Th(SO₄)₂·9H₂O [P2₁/m, no. 11] was studied in HSE06, where its calculated least direct gap equals 7.46 eV, its calculated band gap with spin-orbit coupling equals 7.41 eV and its calculated least direct gap with spin-orbit coupling equals 7.41 eV.
In2Pa2S5 [Cmce] was studied in HSE06, where its calculated least direct gap equals 0.88 eV.
Within HSE06, VO2 [C2/c] is found to have a calculated least direct gap of 2.31 eV.
Within HSE06, Ac₆TcO₁₂ [R3̄, no. 148] is found to have a calculated least direct gap of 1.62 eV.
Within HSE06, double perovskite Cs₂NaBiBr₆ is found to have a calculated least direct gap of 4.10 eV.
C₁₄H₁₁N₂NdO₁₁ [P1̄, no. 2] was studied in HSE06 (remark: 4f levels left out), where its calculated least direct gap equals 3.83 eV.
Within r²SCAN, YSc₂NpO₈ [Cmmm, no. 65] is found to have a calculated least direct gap of 1.09 eV and a calculated band gap with spin-orbit coupling of 0.92 eV.
Cs₂AgBiCl₆ double perovskite was studied in HSEsol, where its calculated least direct gap equals 3.77 eV, its calculated band gap with spin-orbit coupling equals 2.25 eV, its density equals 4.31 g/cm³ and its energy above competing phases equals -15 meV/atom. Experiment gives Cs2AgBiCl6 (Fm-3m) an optical gap of 2.61 eV (UV-vis absorption).
Within PBE0, BiSeI [Pnma, no. 62] is found to have a calculated least direct gap of 2.93 eV. As measured, BiSeI (Pnma) has a smallest direct gap of 1.39 eV (film, room-temperature photoluminescence peak).
Within r²SCAN, RaSrPdF₆ [Aea2, no. 41] is found to have a calculated least direct gap of 2.13 eV and a calculated band gap with spin-orbit coupling of 2.07 eV.
Within HSE06, Tl₂HgBr₄ [C2/m, no. 12] is found to have a calculated least direct gap of 2.77 eV, a calculated band gap with spin-orbit coupling of 2.68 eV and a calculated least direct gap with spin-orbit coupling of 2.68 eV.
Tl₂CaMnCl₆ [R3̄, no. 148] was studied in r2SCAN+U+rVV10, where its calculated least direct gap equals 4.44 eV and its calculated band gap with spin-orbit coupling equals 4.08 eV.
Within HSE06, C₇H₁₂AgBrN₂O₇S [P1̄, no. 2] is found to have a calculated least direct gap of 3.64 eV and a calculated band gap with spin-orbit coupling of 3.61 eV.
Within HSE06, BaYbAsBr [R3m, no. 160] is found to have a calculated least direct gap of 1.19 eV.
Within HSE06, orthorhombic CaZrO3 [Pnma] is found to have a calculated least direct gap of 5.64 eV.
BaSrPb₂O₆ [Pmc2₁, no. 26] was studied in HSE06, where its calculated least direct gap equals 1.09 eV and its calculated band gap with spin-orbit coupling equals 1.07 eV.